intermetallic Ta2NbPd [P4/mmm, #123]; DFT (r2SCAN); bulk modulus B: 204 GPa
intermetallic LaAu9Bi2 [R-3m, #166]; DFT (r2SCAN); Bi 6s orbital occupancy per atom: 2.0; DOS-weighted average of E − EF over occupied Bi 6s states: -10.80 eV; Bi 6p orbital occupancy per atom: 3.3; DOS-weighted average of E − EF over occupied Bi 6p states: -3.06 eV
Na2DySbTe4 [P2/m, #10]; r2SCAN+rVV10; average electron effective mass: 0.23 m_e
Mg6SeS5 [C2/m], holes; HSE06 + SOC; thermopower at 900 K for a doping level of 1e+18 cm⁻³: 766 uV/K; thermopower at 900 K for a doping level of 1e+19 cm⁻³: 568 uV/K; thermopower at 900 K for a doping level of 1e+20 cm⁻³: 371 uV/K; thermopower at 900 K for a doping level of 1e+21 cm⁻³: 183 uV/K
intermetallic Pd5Cu [P-6m2, #187]; DFT (PBEsol); electronic density of states near the Fermi level (within about 0.2 eV): 1.680 states/eV per atom; GH: 52.92 GPa; Hill-averaged Young's modulus: 145.7 GPa; elastic constant C11: 288.6 GPa; elastic constant C12: 174.3 GPa; elastic constant C13: 134.1 GPa
rock-salt VN [Fm-3m, #225]; OFR2; elastic constant C33: 657 GPa; elastic constant C44: 130 GPa; elastic constant C66: 130 GPa; vs measured: VN (Fm-3m): C44 133 GPa (film, line-focus acoustic microscopy)
SrSn(PO4)2 [C2/c, #15], substitutional N impurity at the O site (N_O), frac. coords [0.16, 0.46, 0.4], Wyckoff symbol 8f; r2SCAN with HSE06 band edges; (0/+) defect level above the top of the valence band: 0.50 eV; donor ionization energy (0/+): 5.32 eV; acceptor ionization energy (-/0): 2.74 eV; (-/0) defect level below the bottom of the conduction band: 3.09 eV
LaGd2In3 [P4/mmm]; DFT (PBEsol); electronic density of states near the Fermi level (within about 0.2 eV): 0.766 states/eV per atom; spin polarisation near the Fermi level: 2.62 %; GH: 28.82 GPa; Hill-averaged Young's modulus: 73.75 GPa; elastic constant C11: 66.65 GPa; elastic constant C12: 41.95 GPa
YGeTe3 [C2/m], (100) surface; r2SCAN+rVV10; WF: 5.56 eV
SrAu2O4 (strontium gold oxide) [I41/a, #88], O vacancy defect (Vac_O); hybrid DFT (HSE06); acceptor ionization energy (-/0): 2.37 eV; (-/0) defect level below the bottom of the conduction band: 0.89 eV; (2-/-) defect level above the top of the valence band: 3.07 eV; (2-/-) defect level below the bottom of the conduction band: 0.19 eV
Cu2C5NH4SBr [Pc]; DFT (r2SCAN); εs: 5.3
MgSnN2 (magnesium tin nitride) [I-42d, #122], hole-type charge carriers; HSE06 + SOC; thermopower at 900 K for a doping level of 1e+18 cm⁻³: 812 uV/K; thermopower at 900 K for a doping level of 1e+19 cm⁻³: 614 uV/K; thermopower at 900 K for a doping level of 1e+20 cm⁻³: 416 uV/K; thermopower at 900 K for a doping level of 1e+21 cm⁻³: 223 uV/K
intermetallic Ca4Rh7Sn6 [Im-3m, #229], 119Sn Mössbauer spectrum; DFT (r2SCAN); isomer shift at Sn nuclei (CaSnO3 or SnO2 standard): 1.79 mm/s; quadrupole splitting ΔEQ of Sn: -0.37 mm/s; EFG tensor eigenvalue Vzz for Sn: 4.44 ×10²¹ V/m²; (Vxx − Vyy)/Vzz at the Sn site: 0.00
Ni2FeAsO6 [R3, #146]; r2SCAN+U shifted to the HSE06 gap; energy at which direct absorption first reaches 1 per micrometre: 3.11 eV; calculated onset energy in excess of the band gap Eg: 0.02 eV; energy at which direct absorption first reaches 10 per micrometre: 3.36 eV; coefficient of direct absorption for 589 nm light: 0.00 per μm; η_max of an ideal 0.5 μm thick solar cell (direct transitions only): 3.3 %
intermetallic GdV6Sn6 [P6/mmm, #191]; DFT (r2SCAN); per cent change in a-axis length for a unit-cell volume change of 1 per cent: 0.38; percent change in lattice parameter c per 1% change in volume: 0.24
TlCu2TcCl8 (thallium copper technetium chloride) [P-1, #2]; r2SCAN+U+rVV10; mean atomic volume: 24.4 Å³/atom